Simulation summary

compound & space group & system & functional & remark & result & experiment \\
\hline
Rh$_4$Ir$_4$Pt & I4/mmm, no. 139 & - & r²SCAN & - & plasma frequency 7.42 eV; rms band velocity at the Fermi level 5.17 ×10⁵ m/s; ρ·λ 4.96 ×10⁻¹⁶ Ω m²; smallest principal plasma frequency 7.34 eV; highest plasma frequency ω$_p$ in any direction 7.58 eV; figure of merit ρλ along the optimal transport axis 4.68 ×10⁻¹⁶ Ω m² & - \\
ZrNi$_2$Sn$_2$ & P4/nmm, no. 129 & - & r²SCAN & - & colour parameter L* 77; redness (a*) -1; CIE 1976 b* coordinate -1; chroma C* 1 & - \\
Co2PdTa4Se12 & C2/m & - & r²SCAN+rVV10 & - & PDOS(E$_F$) of cobalt 3d orbitals per eV per atom of Co 0.049; PDOS(E$_F$) of palladium 4d orbitals per eV per atom of Pd 0.015; PDOS(E$_F$) of tantalum 5d orbitals per eV per atom of Ta 0.13; PDOS(E$_F$) of selenium 4p orbitals per eV per atom of Se 0.030 & - \\
Ni$_5$Pt$_6$Sb & Immm, no. 71 & - & r²SCAN & - & DOS at E$_F$ with SOC 0.85 per eV per atom & - \\
triclinic NaCa3MgFeSi4O14 & P1 & - & r²SCAN+U & - & mass density 3.02 g cm⁻³; signed distance to the hull of all other phases (positive above) 31 meV/atom & - \\
NbPd5Zn4 & P4/mmm & - & r²SCAN & - & modulus of rigidity (G) 65.1 GPa; elastic modulus (E) 173 GPa; Poisson's ratio 0.33; mass density 10.3 g cm⁻³; bulk modulus −V(∂P/∂V) 170 GPa; universal elastic anisotropy index 1.0 & - \\
La$_2$Ir & Cmc2$_1$, no. 36 & - & r²SCAN & - & average net Bader charge per La atom 1.05 e; average net Bader charge per Ir atom -2.09 e & - \\
Bi$_2$GaTaO$_7$ & Imma, no. 74 & - & r²SCAN & - & zz component of the Ga electric-field-gradient tensor in its principal axis system -4.60 ×10²¹ V/m²; asymmetry parameter η of the Ga EFG tensor 0.74; absolute value of eQV_zz/h at the gallium nucleus 19.0 MHz; Ga NQR frequency ν$_{NQR}$ (highest line) 10.3 MHz; zz component of the Ta electric-field-gradient tensor in its principal axis system 23.0 ×10²¹ V/m²; asymmetry parameter η of the Ta EFG tensor 0.27 & - \\
ZrTiSe$_4$ & C2/m, no. 12 & - & r²SCAN+D3(BJ) & - & volume 23.7 Å³/atom & ZrTiSe4 (P2/m): volume 23.13 Å³/atom (diffraction) \\
Ga$_7$Te$_{10}$ & R32, no. 155 & - & r²SCAN+rVV10 and r²SCAN & - & second-order elastic constant C$_{11}$ 44.5 GPa; second-order elastic constant C$_{12}$ 12.6 GPa; second-order elastic constant C$_{13}$ 13.2 GPa; second-order elastic constant C$_{33}$ 63.7 GPa; second-order elastic constant C$_{44}$ 17.4 GPa; second-order elastic constant C$_{14}$ -2.1 GPa & - \\
GaAlNP & P3m1, no. 156 & +1.5% uniaxial strain along [0001] & SCAN+rVV10 & - & volume 15.5 Å³/atom & - \\
Te$_2$SO$_7$ & Pmn2$_1$, no. 31 & oxygen-site carbon, site 4b at 0.24 0.91 0.87 & r²SCAN+rVV10 with HSE06 band edges & further charges may be stable & transition level ε(+4/+2) measured from the VBM 1.57 eV; transition level ε(+4/+2) measured down from the CBM 3.39 eV; transition level ε(+2/0) measured from the VBM 1.85 eV; transition level ε(+2/0) measured down from the CBM 3.10 eV & - \\
BaCa$_5$Mg$_4$ & P4/mmm, no. 123 & - & r²SCAN & - & second-order elastic constant C$_{11}$ 30.4 GPa; second-order elastic constant C$_{12}$ 16.0 GPa; second-order elastic constant C$_{13}$ 15.5 GPa; second-order elastic constant C$_{33}$ 35.2 GPa; second-order elastic constant C$_{44}$ 17.9 GPa; second-order elastic constant C$_{66}$ 20.7 GPa & - \\
NaPuCl$_4$ & P4/mmm, no. 123 & - & r²SCAN+rVV10 & - & ΔE$_{hull}$ 37 meV/atom; atomisation energy per atom 4.04 eV/atom; mass density 4.55 g cm⁻³ & - \\
α-SnSe & Pnma & +0.8% uniaxial strain along [100] & DFT-LDA & - & frequency of the lowest Γ-point optical mode (negative values denote imaginary frequencies) 29.31 cm⁻¹ & - \\
Si$_5$Se$_6$ & C2/m, no. 12 & - & BLYP & - & near-Fermi-level density of states (DOS, window half-width ≈ 0.4 eV) 0.344 states/eV per atom & - \\